Simulation summary

We ran GGA-PBEsol on ordered Sc0.5Al0.5N (R3m) (-1.6% strain applied along the [1-100] axis) and found that its calculated bandgap is 2.89 eV. We ran PBEsol0 on LiRbSe (P4/nmm) (in the unit cell of RbLiS) and found that its calculated bandgap is 4.52 eV. When Cs2BaI4 (I-42d) is calculated with r2SCAN+rVV10, the calculated bandgap is 4.28 eV. When K2ZnC2O6 (P-4) is calculated with r²SCAN, the calculated bandgap is 4.18 eV. We ran GGA-PBE on AuNa3 (P63/mcm) and found that its calculated bandgap is 0.00 eV. We ran HSEsol on GaAlAs2 (P3m1) (-2.4% biaxial strain in the (0001) plane, other dimensions held) and found that its calculated bandgap is 1.68 eV. When PbIrRbH6 (P3m1) is calculated with G0W0 with spin-orbit coupling, the calculated bandgap is 3.17 eV. We ran HSE on Ra3SnO6 (Cmmm) and found that its calculated bandgap is 3.40 eV. When CdCl2-type CdBr2 (R-3m) (+3% uniaxial strain along [11-20]) is calculated with HSE06@PBE, the calculated bandgap is 3.72 eV. Experimentally, unstrained CdBr2 (R-3m) has a band gap of 4.5 eV. When zinc-blende AlAs (F-43m) (-3.6% uniaxial strain along [110], other dimensions held) is calculated with HSE, the calculated bandgap is 1.81 eV. As measured, unstrained AlAs (zincblende, F-43m) has a band gap of 2.15 eV (300 K, indirect). We ran HSE on TcMo2O8 (C2/m) and found that its calculated bandgap is 2.39 eV. We ran HSE on GaTeI (Pnma) and found that its calculated bandgap is 2.33 eV. When a Ge5Si(010) slab (Imm2) (6.0 Å slab, dangling bonds saturated with H) is calculated with HSE06@PBE, the calculated bandgap is 1.98 eV. We ran GGA-PBE on Fe2LaP2 (I4/mmm) and found that its calculated bandgap is 0.00 eV. Measurements on Fe2LaP2 (I4/mmm) find a band gap of 0 eV (a metal, no gap). We ran r2SCANh on TiLi3CsS4 (R3m) and found that its calculated bandgap is 3.91 eV. We ran HSE06@PBE on CaCN2 (R-3m) (+4.5% axial strain along [0001] at fixed cross-section) and found that its calculated bandgap is 4.95 eV. When RbAg2VS4 (I-42m) is calculated with r2SCAN+rVV10, the calculated bandgap is 0.00 eV. We ran HSE on Tl4KF5 (I4/m) and found that its calculated bandgap is 3.92 eV. We ran r²SCAN on Ga2Y3As2 (R-3m) and found that its calculated bandgap is 0.00 eV. We ran PBE0@PBE on 2H-NbLiS2 (at 12 GPa) and found that its calculated bandgap is 1.69 eV. We ran GW (G0W0@PBE) on MgZnO2 (P4/mmm) and found that its calculated bandgap is 3.48 eV. Experiment gives Mg0.5Zn0.5O (alloy) a band gap of 4.5 eV (film, metastable solid solution). When Zr2Rb2O5 (C2/m) is calculated with HSE, the calculated bandgap is 5.26 eV. We ran HSE on Ba4NI4Br (I222) and found that its calculated bandgap is 2.86 eV. We ran RPBE on AuCs (Pm-3m) (ε_biax = -1% in the (001) plane) and found that its calculated bandgap is 0.95 eV. As measured, unstrained AuCs (CsCl type, Pm-3m) has an optical gap of 2.6 eV (298 K). When TaBiSr2O6 (P21/c) is calculated with HSE, the calculated bandgap is 3.51 eV. When Au2BaGeSe4 (P-421c) is calculated with HSE, the calculated bandgap is 2.13 eV. We ran DD-r2SCANH with spin-orbit coupling on HgKI (P4/nmm) and found that its calculated bandgap is 5.63 eV. When ZrGeTe4 (Cmc21) is calculated with r2SCAN+D4, the calculated bandgap is 0.52 eV. As measured, ZrGeTe4 (Cmc21) has a band gap of 0.5 eV (photoresponse onset). We ran HSE on AuAg3Cs4 (P4/mmm) and found that its calculated bandgap is 0.00 eV. We ran optB88-vdW on rock salt SrSe (Fm-3m) (ε_biax = -1.2% in the (001) plane) and found that its calculated bandgap is 2.16 eV. As measured, unstrained SrSe (NaCl type, Fm-3m) has an optical gap of 3.73 eV (300 K, absorption edge). We ran HSE on Pb2TlCl7 (P21/m) and found that its calculated bandgap is 3.04 eV. We ran PBE0 on Cd2AsBr (R3m) (in the unit cell of Cd2AsI) and found that its calculated bandgap is 0.20 eV.